formula  space group  case  theory  remark  calculated electronic band gap [eV]  experiment
InGaAl2N3Sb  Pm  -  GGA-PBEsol  -  0.00  -
PbCsAsCl6  P312  -  HSE  -  4.06  -
C24H32CoN10O10  P-1  -  HSE  -  3.48  -
AgRb4Br3  Cmmm  -  HSE  -  2.53  -
BeCuGaSe3  Cm  (010) surface, 7.7 Å film  HSE  -  2.63  -
La6Cu2ZnAg3  I4mm  -  GGA-PBEsol  -  0.00  -
Al2Ti5W  P-4m2  -  HSEsol  -  0.00  -
AlGaCuTi  Pmmm  constrained to the HfCuGaAl lattice  SCAN  -  0.00  -
SmCaCsCl6  P-31c  -  HSE  4f levels left out  6.79  -
Cs2PoBr2Cl4  I4/mmm  -  HSE  -  3.50  -
Ir6WMoTi8  I4/mmm  -  vdW-DF3-opt1  -  0.00  -
HPOCl3AsF6  Pnma  -  HSE  -  6.94  -
Ta2Mo2S7Te  P3m1  +0.5% uniaxial strain along [1-100]  rev-vdW-DF2  -  0.00  -
Rh3PtNa3O8  R-3m  -  HSE  -  3.15  -
(100)-oriented InScSr surface  P4/nmm  12.3 Å thick film  r²SCAN  -  0.18  -
BaAgCuAs2  I-4m2  -  HSE  -  0.00  -
BaIrSiO6  P312  +1% uniaxial strain along [11-20]  optB86b-vdW  -  0.00  -
Al3P2As  C2/m  Immm-type ordering  GGA-PBEsol  -  0.00  -
InAl3P2Sb2  Cm  -2% biaxial strain in the (001) plane  evGW@r2SCAN  -  1.44  -
SiTe2  P63/mmc  -  r2SCAN+rVV10  -  0.00  -
BaCa2OsO8  P-1  -  HSE  -  0.93  -
RuPdSrGe2  I-4m2  -  r2SCAN+rVV10  -  0.00  -
Mg4Sn3  Immm  (100) surface, 8.1 Å film  HSE  -  0.00  -
W4CuAl5  P4/mmm  -  HSE  -  0.00  -
Ag2GeS3  Cmc21  +2.4% biaxial strain in the (100) plane  GGA-PBEsol  -  0.20  Ag2GeS3 (Cmc21): optical gap = 2.04 eV (extrapolated as for an indirect gap, at an unstated temperature, by diffuse reflectance, on a polycrystalline sample)
AuRb2Cs2I2Br  Cmmm  -  HSE  -  3.81  -
CdMgSe2  P-4m2  -  HSE  -  2.49  -
PbGeF6  R-3  -  HSE  -  6.84  -
HgCaAs  C2/m  -  DFT-LDA  -  0.18  -
TaNd3O7  Cmcm  -  HSE  4f levels left out  4.97  -
Sr2Rh5B4  Fmmm  -  r²SCAN  -  0.00  -
carbon dioxide-III  Cmce  biaxially strained by +2.25% in the (010) plane  DD-RSH-CAM  -  12.49  -